Al incorporated on the Ti sublattice in rutile titanium dioxide (under the most favorable growth conditions for the defect) was studied in r²SCAN with HSE06 band edges (remark: further charges may be stable), where its formation energy with Fermi level at valence band top (charge -1) equals 1.93 eV. Ag2PtI6 [P-31m] was studied in r²SCAN+rVV10, where its mean Bader charge (Ag) equals 0.38 e, its mean Bader charge (Pt) equals 0.15 e and its mean Bader charge (I) equals -0.15 e. Within DFT-LDA, RbBrI6 [R-3m, rhombohedral] is found to have a calculated smallest direct gap of 0.827 eV. TiCuAl2 [P4/mmm, tetragonal] was studied in MACE-MPA-0 (machine-learned potential) (remark: doubtful: it relaxed to a cell whose proportions differ from the given one's by over 8%), where its volume equals 15 Å³/atom. SrHfO3 [Cmcm] was studied in rSCAN (remark: doubtful: it includes the strain energy of another functional's geometry), where its formation energy equals -3.8 eV/atom. In experiments on SrHfO3 (monoclinic), the formation enthalpy is -1827 kJ/mol. Tl2CdCoF6 [R-3m, rhombohedral] was studied in r²SCAN+U, where its distance to the next valence band of its spin equals 0.00 eV. Within r²SCAN, Sr2Zn2As3 [C2/m] is found to have a highest phonon frequency of 241 cm-1, a mean phonon frequency of 132 cm-1, a Debye temperature of the mean phonon frequency of 254 K, a widest phonon gap of 12 cm-1, a zero point energy of 24.6 meV/atom and an isochoric specific heat at 298 K of 0.317 J/(g K). Within r²SCANh, wolframite nickel tungstate is found to have a calculated least direct gap of 3.68 eV, a calculated band gap with spin-orbit coupling of 3.55 eV, a density of 8.02 g/cm³ and an energy above competing phases of -66 meV/atom. Measurements on NiWO4 (P2/c) find an optical gap of 3.0 eV (from a Tauc plot that assumes an indirect gap, at room temperature, by optical absorption, on a platelet of compacted powder). Measurements on NiWO4 (P2/c) find a smallest direct gap of 3.0 eV (nanostructure, UV-Vis-NIR absorbance).